[HSE12s] FeO6Sr2W [Fm-3m], opposite spins on successive (111) layers (remark: doubtful: the run may have ended in a false, metastable or unconverged electronic or spin state): maximum local spin moment = 0.000 μ_B [measured: FeO6Sr2W (P21/c): ordered moment = 3.86 μB (for Fe, 10 K, neutron powder diffraction)]
[r²SCAN+rVV10 with HSE06 band edges] Ga2InTe3 [C2/m], Te-site Br (BrTe), 4i, frac. coords. 0.47 0 0.68, growth conditions minimizing the defect's E_form: formation energy (EF = Eg/2) = 0.75 eV
[r²SCAN+D3(BJ)] Mo2ReSe6 [Cm], nanosheet, layer count 2: cleaving energy = 0.49 J m⁻²
[HSE06] Ga2SeSi [I-42d], under biaxial strain of -1% in the (100) plane: calculated direct gap Eg,dir = 1.882 eV
[r²SCAN+rVV10] Ca5Te8Y3 [P4/mmm]: average volume per atom = 30.6 A^3/atom
[r2SCAN] dhcp Al: unscreened plasma frequency = 11.43 eV, square root of the mean-square Fermi velocity = 15.2 ×10⁵ m/s, product of resistivity and mean free path = 5.96 ×10⁻¹⁶ Ω m², plasma frequency along the direction where it is lowest = 10.97 eV, maximum plasma frequency = 12.30 eV, figure of merit ρλ along the optimal transport axis = 5.65 ×10⁻¹⁶ Ω m² [measured: Al (Fm-3m): product of resistivity and mean free path = 7.6 10⁻¹⁶ Ω m² (single crystal, by Fuchs' model, residual resistivity against thickness); Al (fcc, Fm-3m): plasma energy = 14.75 eV (optical)]
[r2SCAN] Ca2Ge2Pd3 [C2/m]: Fermi-level density of states = 0.26 per eV per atom
[HSE06] ordered Hf0.5Zr0.5O2 [Cmmm], Hf-site Fe (FeHf) (remark: further charges may be stable): zero-phonon line for hole capture in charge state -2 = 2.98 eV, Franck–Condon shift for hole capture at charge -2 = 1.10 eV, mean phonon energy Eph for capture of a hole by the -2 charge state = 71 meV, lower bound on the electron–phonon coupling strength (Huang–Rhys S) for hole capture at defect charge -2 = 15.6, classical activation barrier to radiationless hole capture at a centre of charge -2 = 0.80 eV, luminescence band maximum for radiative capture of a hole by the defect with charge -2 = 1.88 eV